r²SCAN run on Ca2Rh2Cu (Immm, no. 71) finished: second-order elastic constant C44 = 23.7 GPa, second-order elastic constant C55 = 24.7 GPa, second-order elastic constant C66 = 44.7 GPa
r²SCAN+rVV10 run on Ba3SiO5(112)/cubic ZnS(110) stack finished: work of separation W_sep = 0.499 J m⁻², minimum atom–atom distance between film and substrate = 1.90 angstrom, interfacial dipole = -1.69 eV
r²SCAN run on Hf4Pd (I4/mmm, no. 139) finished: DOS at EF with SOC = 0.89 per eV per atom
r²SCAN run on PrPt2B2C (I4/mmm) finished: n(Pr 5d) per atom summed over filled states = 1.9, occupied Pr 5d band center relative to the Fermi level = -3.67 eV, n(Pt 5d) per atom summed over filled states = 8.8, occupied Pt 5d band center relative to the Fermi level = -4.53 eV, n(B 2p) per atom summed over filled states = 2.5, occupied B 2p band center relative to the Fermi level = -5.65 eV
r²SCAN run on Nb2Co2Zn (P4/mbm, no. 127) finished: absorption cross section per unit volume of a small sphere in water from 400 to 700 nm = 8.5 μm²/μm³, absorption cross section per unit volume of a small sphere in water from 700 to 1350 nm = 3.7 μm²/μm³
GGA-PBEsol run on SnPbBe2SeTe3 (Pm) finished: lowest ω_opt(Γ) (< 0 if imaginary) = 31.26 cm-1
r²SCAN run on YZrNbO6 (P2/c, no. 13) finished: volume = 11.9 Å^3/atom
GGA-PBEsol run on wolframite-type MgWO4 (P2/c) finished: compression modulus = 143 GPa [measured: bulk modulus 160 GPa (wolframite, powder, high-pressure x-ray diffraction)]
r²SCAN run on Ca3Y (R-3m, no. 166) finished: calculated E_gap = 0.00 eV
r²SCAN run on Nb4AuSnB2 (P-6m2, no. 187) finished: volume = 15.9 Å^3/atom
r²SCAN+rVV10 run on amorphous Si0.51Ca0.31P0.18O1.78 (remark: a learned potential made the glass; this method failed its lab check; its conductivities tend to be low) finished: Allen–Feldman thermal conductivity κAF at T = 100 K = 0.412 W m⁻¹ K⁻¹, Allen–Feldman thermal conductivity κAF at T = 150 K = 0.543 W m⁻¹ K⁻¹, Allen–Feldman thermal conductivity κAF at T = 200 K = 0.628 W m⁻¹ K⁻¹, Allen–Feldman thermal conductivity κAF at T = 250 K = 0.687 W m⁻¹ K⁻¹, Allen–Feldman thermal conductivity κAF at T = 400 K = 0.791 W m⁻¹ K⁻¹, Allen–Feldman thermal conductivity κAF at T = 500 K = 0.829 W m⁻¹ K⁻¹
r²SCAN run on Pd5Te (010) (Cmmm, no. 65), 11.5 Å film finished: N(E) within ~0.2 eV of EF = 0.620 states/eV per atom